First-principles data

Hg3Se2Te [P3m1, no. 156] by DFT (r2SCAN) -> lowest optical phonon at the zone centre (negative if imaginary) 16.75 cm⁻¹
Li3CaCuN2 [Imma, no. 74] by DFT (r2SCAN) -> energy above hull 28 meV/atom, cohesive energy 3.44 eV/atom, density 2.84 g/cm³
tetragonal MgF2 (101) covered by monoclinic SrGa4O7 (100) by r2SCAN+rVV10 with HSE06 band edges -> valence offset (film less substrate) 2.72 eV, conduction offset (film less substrate) -2.54 eV
NbCo [P2/m] by DFT (r2SCAN) -> reflectance at 589 nm 60.16 %, refractive index at 589 nm 3.603, extinction coefficient at 589 nm 3.871, refractive index at 193 nm 0.911, extinction coefficient at 193 nm 2.747
NiThF6 [Fm-3m] by r2SCAN+U -> electrons per atom (filled shells, Ni 3d) 8.1, band centre from the valence band top (filled shells, Ni 3d) -1.23 eV, electrons per atom (filled shells, Th 6d) 1.1, band centre from the valence band top (filled shells, Th 6d) -3.25 eV, electrons per atom (filled shells, Th 5f) 0.6, band centre from the valence band top (filled shells, Th 5f) -2.60 eV
GaMoO2 [P21/m] by DFT (r2SCAN) -> volume 11.9 Å³/atom
zinc germanium phosphide (ZnGeP2) [Aem2, no. 39] by DFT (PBEsol) -> volume 19.8 Å³/atom; vs measured: ZnGeP2 (I-42d): volume = 20.05 Å³/atom (diffraction)
wurtzite beryllium oxide, Cr diffusing interstitially, +3 charge state, unpaired electrons: 3 by DFT (r2SCAN) -> migration barrier (within the (0 0 1) plane) 2.02 eV, upper bound on the migration barrier (in all three dimensions) 2.45 eV
Ca2Zr3O8 [C2/m], V on Zr's site, site 4h at 0 0.26 0.5 by hybrid DFT (HSE06) -> transition level above valence band (+1/0) 2.33 eV, transition level below conduction band (+1/0) 3.07 eV, transition level above valence band (0/-1) 3.34 eV, transition level below conduction band (0/-1) 2.06 eV, transition level above valence band (-1/-2) 4.72 eV, transition level below conduction band (-1/-2) 0.68 eV
molybdenum trioxide (MoO3) [P-1, no. 2] by hybrid DFT (HSE06) -> electronic permittivity 4.97, refractive index 2.23, birefringence 0.343, reflectance below the gap 0.145, electronic polarisability 7.27 Å³ per formula unit; vs measured: MoO3 (Pnma): electronic permittivity = 5 (300 K, average over directions), refractive index = 2.3
ZnIn3PTeSe3 [P1, no. 1] by DFT (PBEsol) -> volume 27.6 Å³/atom
zinc fluoride (ZnF2) [Fm-3m, no. 225] by DFT (LDA) -> theoretical band gap 3.26 eV; vs measured: ZnF2 (P42/mnm): band gap = 7.0 eV
(NH4)2SnF6 [P-3m1, no. 164] by r2SCAN+rVV10 -> electrons per atom (filled shells, Sn 5p) 0.7, band centre from the valence band top (filled shells, Sn 5p) -2.44 eV, electrons per atom (filled shells, F 2p) 5.6, band centre from the valence band top (filled shells, F 2p) -0.93 eV
Ca4Mn2O7 [Cmce, no. 64] by r2SCAN+U -> gap slope with pressure -1.1 meV/GPa, theoretical gap slope with log volume 0.13 eV, theoretical least direct gap slope with log volume -0.39 eV, log moment slope with log volume 0.28, hydrostatic bulk modulus 113 GPa
La2NiIrB2N2 [P-4m2] by DFT (r2SCAN) -> electrons per atom (filled shells, La 5d) 1.7, band centre from the Fermi level (filled shells, La 5d) -3.55 eV, electrons per atom (filled shells, La 4f) 0.2, band centre from the Fermi level (filled shells, La 4f) -2.91 eV, electrons per atom (filled shells, Ni 3d) 8.8, band centre from the Fermi level (filled shells, Ni 3d) -2.45 eV
Ca2Ni4SnGe3 [P-4m2] by DFT (r2SCAN) -> reflectance (450 nm) 39 %, reflectance (550 nm) 54 %, reflectance (633 nm) 62 %, reflectance (650 nm) 63 %
FeNi3Pt4 [I4/mmm, no. 139] by DFT (r2SCAN) -> theoretical band gap 0.00 eV
C11H16N2O3 [P-1, no. 2] by r2SCAN+rVV10 -> electron mass (at 4° from a) 40 m_e
CoNi2CuAl4 [P4mm], neutral Cu vacancy, 32-atom cell by HLE17 -> density of states within about 0.4 eV of the Fermi level 0.325 states/eV per atom, spin polarisation near the Fermi level 3.63 %, largest spin moment on one atom 0.767 μB
Li5AlO4 [Pbca], C on O's site, site 8c at 0.01 0.51 0.75 by r2SCAN with HSE06 band edges (remark: further charges may be stable) -> transition level above valence band (-1/-2) 5.74 eV, transition level below conduction band (-1/-2) 0.88 eV
NaPdCl4 [P21/c, no. 14] by r2SCAN+rVV10 -> nearest neighbours (Pd–Cl) 2.33 Å, nearest neighbours (Na–Cl) 2.74 Å
(001) Fe14CoAl surface [Cmmm, no. 65], outermost layer 4 Fe, subsurface 4 Fe and 4 Fe by DFT (r2SCAN) -> work function 4.87 eV
InGa5PSb5 [P3m1] by DFT (PBEsol) (remark: without LO-TO splitting) -> highest zone-center phonon frequency 330 cm-1
NbTe2 [P-6m2], -3% uniaxial strain along [1-100] by HISS -> density of states within about 0.4 eV of the Fermi level 0.633 states/eV per atom